Computed values

Crystal & Space group & System & Method & Result & expt. \\
\hline
hcp Zn & P63/mmc & at 10 GPa & LDA & volume 12.0 Å³ per atom & Zn (P63/mmc) at ambient pressure: volume = 15.21 Å³/atom (diffraction) \\
CdZnGe2O6 & P-3 & - & HSE06 & formation energy -1.54 eV per atom & - \\
tetragonal TaCuNa$_2$S$_4$ & I$\bar{4}$2m & - & r2SCAN & static dielectric constant 14.9 & - \\
InGa3AlN5 & Imm2 & - & PBE & hole mass (harmonic mean over directions) 0.366 m_e & - \\